crystal & symmetry & case & theory & remark & result & observed \\
\hline
PdPtTe4 & P2/m & - & r2SCAN+rVV10 & - & states at the Fermi level 0.46 per eV per atom & - \\
Sr$_4$Te$_2$BrCl$_3$ & Cm & - & HSE06+D3(BJ) & - & bulk modulus 37 GPa & - \\
BaZn11 & I41/amd & - & DFT-r2SCAN & - & reflectance (450 nm) 73 %; reflectance (550 nm) 74 %; reflectance (633 nm) 75 %; reflectance (650 nm) 74 % & - \\
SnZr$_5$Si$_2$ & I4/mcm & - & DFT-r2SCAN & - & field gradient Vzz (Sn) 3.89 ×10²¹ V/m²; field gradient's asymmetry (Sn) 0.00; field gradient Vzz (Si) 2.85 ×10²¹ V/m²; field gradient's asymmetry (Si) 0.37 & - \\
FeTbO$_3$ & R3c & - & DFT-r2SCAN & - & density 7.54 g/cm³; energy above competing phases 48 meV/atom & FeTbO3 (orthorhombic perovskite, Pnma): density 7.66 g/cm³ \\
InPt$_2$Ti$_2$Sb & I-42d & - & DFT-r2SCAN & doubtful & mean electron mass 0.73 electron masses & - \\
Nb2Mn3Pd & Ama2 & - & DFT-r2SCAN & - & nearest neighbours (Mn–Mn) 2.39 Å; nearest neighbours (Mn–Pd) 2.53 Å; nearest neighbours (Nb–Mn) 2.89 Å & - \\
Hf$_2$CrNaF$_{11}$ & P-1 & - & r2SCAN+U & - & quadrupole coupling size (Cr) 26.0 MHz; highest NQR line (Cr) 13.1 MHz; field gradient Vzz (Hf) 18.7 ×10²¹ V/m²; field gradient's asymmetry (Hf) 0.30; quadrupole coupling size (Hf) 1520 MHz; highest NQR line (Hf) 323 MHz & - \\
Pt$_2$Mn & I4$_1$/amd & - & DFT-r2SCAN & - & field gradient Vzz (Mn) -1.45 ×10²¹ V/m²; field gradient's asymmetry (Mn) 0.53; quadrupole coupling size (Mn) 11.6 MHz; highest NQR line (Mn) 3.32 MHz & - \\
a-Sc$_{0.6}$Ti$_{0.4}$O$_{1.7}$/GaN interface & - & - & r2SCAN with hybrid band edges & a learned potential made the glass; this method failed a lab check: barrier for electrons & electron barrier 1.185 eV & - \\
(010)-oriented AlNi$_2$P surface & P2$_1$/c & thickness t = 8.2 Å & HISS & - & work function 4.81 eV & - \\
NiLaCaO$_4$ & I4mm & - & r2SCAN+U & - & reflectance (450 nm) 11 %; reflectance (550 nm) 10 %; reflectance (633 nm) 12 %; reflectance (650 nm) 13 % & - \\
cubic ZrBaO$_3$ & Pm-3m & Cl$_\text{O}$ center & r2SCAN with HSE06 band edges & further charges may be stable & transition level above valence band (+1/0) 4.69 eV; transition level below conduction band (+1/0) 0.00 eV & - \\
InAl$_3$Y$_2$N$_6$ & P1 & - & DFT-PBEsol & - & mean electron mass 0.30 electron masses & - \\
KLi2AsBr6 & R-3 & - & GAM & - & hole mass (harmonic mean over directions) 2.385 m_e & - \\
Cd$_3$Cs$_2$Te$_4$ & Ibam & - & vdW-DF-cx & - & lattice constant a 6.685 Å; lattice constant b 13.116 Å; lattice constant c 15.319 Å & a = 6.667, b = 13.01, c = 15.39 Å (diffraction, on the paper's own axes) \\